Calculated properties

Within r2SCAN shifted to the HSE06 gap, monoclinic Pr<sub>3</sub>Si<sub>2</sub>S<sub>8</sub>I (C2/c, monoclinic) (remark: 4f levels left out) is found to have a photon energy at which the direct absorption coefficient reaches 1 μm⁻¹ of 3.78 eV, a calculated absorption onset energy minus bandgap of 0.26 eV, a photon energy at which the direct absorption coefficient reaches 10 μm⁻¹ of 4.08 eV, a linear absorption coefficient (direct transitions, 589 nm) of 0.00 per μm and an ideal solar cell efficiency for a 0.5 μm thick absorber with direct absorption only of 0.4 %.
Within r2SCAN+rVV10, La2O2Te (I4/mmm) is found to have a density of 6.57 g/cm3, an E<sub>hull</sub> (compound itself excluded from the hull) of -220 meV atom⁻¹ and an E<sub>coh</sub> of 6.67 eV atom⁻¹.
Within HSE06+SOC, orthorhombic La<sub>2</sub>Te<sub>2</sub>S (Cmc2<sub>1</sub>, orthorhombic) is found to have a 900 K conductivity-to-relaxation-time ratio (undoped) of 0.00020 ×10¹⁸ per Ω m s.
Within r2SCAN+rVV10, the In(101)/single-layer Sb<sub>2</sub>Te<sub>3</sub> contact is found to have a rigid work of separation of 0.486 J/m², a vertical distance between the monolayer and the surface of 3.03 Å, a WF of the contact of 3.92 eV and a vacuum-level shift ΔE<sub>vac</sub> upon sheet adsorption of 0.323 eV.
Within r2SCAN meta-GGA, hexagonal Co<sub>6</sub>RhPt (P-6m2, hexagonal) is found to have a relative change in magnetic moment per unit volumetric strain, (dM/M)/(dV/V) of 0.50 and a bulk modulus of elasticity of 229 GPa.
orthorhombic Ag<sub>2</sub>SO<sub>4</sub> (Fddd, orthorhombic) was studied in BSE on r2SCAN, where its oxygen K-edge XANES linear dichroic signal equals 0.62 Mb and its redshift of the first oxygen K-edge peak from the conduction band onset by the Bethe-Salpeter equation equals -3.2 eV.
Within HSE06 hybrid DFT, the (100) surface plane of monoclinic LiYW<sub>2</sub>O<sub>8</sub> (P2/c, monoclinic) (outermost layer half a layer of Li, subsurface O, from the bulk band edges) is found to have a surface electron affinity (EA) of 3.22 eV.
Within MS2, trigonal RbAlBiH (P3m1, trigonal) is found to have a volume per atom of 28.2 Å³ per atom.
rhombohedral ordered In<sub>0.75</sub>Ga<sub>0.25</sub>P<sub>0.25</sub>Sb<sub>0.75</sub> (R3m, rhombohedral) (at 1 GPa) was studied in DFT (PBEsol), where its lowest zone-centre optic mode frequency (negative when imaginary) equals 26.62 cm^-1.
cubic Ba<sub>2</sub>Sb (Fm-3m, cubic) (on the lattice of Ba2As) was studied in r2SCAN-L, where its electronic density of states near the Fermi level (within about 0.2 eV) equals 0.708 states/eV per atom and its Fermi-surface average of v<sub>F</sub> equals 3.499 10⁵ m/s.
Within r2SCAN+SOC, monoclinic TaNbVSi<sub>6</sub> (P2, monoclinic) is found to have a formation energy per atom of -0.46 eV atom⁻¹.
Au4SnSb (C2/m) was studied in r2SCAN meta-GGA, where its 5d-projected local density of states at the Fermi level per eV per gold atom equals 0.094, its 5s-projected local density of states at the Fermi level per eV per tin atom equals 0.063, its 5p-projected local density of states at the Fermi level per eV per tin atom equals 0.44, its 5s-projected local density of states at the Fermi level per eV per antimony atom equals 0.051 and its 5p-projected local density of states at the Fermi level per eV per antimony atom equals 0.62.
GdV2O4 (C2) was studied in r2SCAN+U, where its bulk modulus divided by modulus of rigidity equals 2.43, its longitudinal wave speed c<sub>L</sub> equals 6.35 km s⁻¹, its v<sub>t</sub> equals 3.27 km s⁻¹, its average speed of sound equals 3.66 km s⁻¹, its Debye temperature (Θ<sub>D</sub>) equals 483 K and its minimum phonon thermal conductivity equals 1.4 W/(m K).
Within r2SCAN meta-GGA, NbNiB (Cmcm) is found to have a compression modulus of 255 GPa.
Within r2SCAN+rVV10 with HSE06 band edges, interstitial Ca in Ca5Bi3F (I4/mcm) (in the growth that favours it most) (remark: further charges may be stable) is found to have a defect formation enthalpy with the Fermi energy at midgap of 3.19 eV.
Within r2SCAN meta-GGA, BZT (Ba<sub>3</sub>ZnTa<sub>2</sub>O<sub>9</sub>) (remark: without LO-TO splitting) is found to have a highest phonon wavenumber at q = 0 (without LO–TO splitting) of 812 cm^-1. When it is measured, the highest zone-centre phonon is 806 cm⁻¹ (polycrystal, Raman).
Within r2SCAN meta-GGA, cubic ScRuPdGa (F-43m, cubic) is found to have a wavelength of the dip in reflectivity of 560 nm and a R at the reflectance dip of 42 %.
Within r2SCAN+rVV10 with HSE06 band edges, the Pb(111) [Fm-3m]/Te<sub>4</sub>O<sub>9</sub>(0001) [R-3] interface (remark: this method failed a lab check: a barrier's change between two metals on one substrate) is found to have an electron Schottky barrier of 0.272 eV and a hole Schottky barrier of 3.35 eV.
The (012) surface of HfAg3 (Pmmn) was studied in r2SCAN meta-GGA, where its WF equals 4.40 eV.
Within r2SCAN meta-GGA, Pt2BiTe (P-6m2) is found to have a volume per atom of 22.5 Å³ per atom.
P42/mnm MgF2(100) on P4/nmm PrOCl(001) was studied in r2SCAN+rVV10, where its work of separation equals 0.30 J/m², its shortest nearest-neighbour distance across the interface equals 2.50 Å and its interface dipole barrier equals 0.23 eV.
orthorhombic YPdZn<sub>4</sub> (Cmcm, orthorhombic) was studied in r2SCAN meta-GGA, where its optical dielectric constant (real part, 633 nm) equals -15 and its imaginary part of the dielectric function at 633 nm equals 14.
Within r2SCAN+rVV10 with HSE06 band edges, the NaScO<sub>2</sub>(0001) [R-3m]/MoS<sub>2</sub>(0001) [P6<sub>3</sub>/mmc] heterointerface is found to have a barrier height for holes going from NaScO<sub>2</sub> to MoS<sub>2</sub> of 0.416 eV and a barrier height for electrons going from MoS<sub>2</sub> to NaScO<sub>2</sub> of 4.76 eV.
orthorhombic YbCmTe<sub>3</sub> (Cmcm, orthorhombic) was studied in r2SCAN+rVV10, where its DOS at the Fermi level equals 0.87 per eV per atom.